ZnSe (zinc selenide) in No. 186, uniaxial strain ε = -2.4% along [11-20] | r²SCAN (remark: without LO-TO splitting) | highest Γ-point phonon frequency 249 cm-1 [experimental value: unstrained ZnSe (zinc blende, F-43m): highest zone-centre phonon 205 cm⁻¹ (powder, 300 K, Raman scattering)]
Cd6SeSTe4 in C2 | PET-OMAD-S (machine-learned potential) (remark: without LO-TO splitting) | highest Γ-point phonon frequency 258 cm-1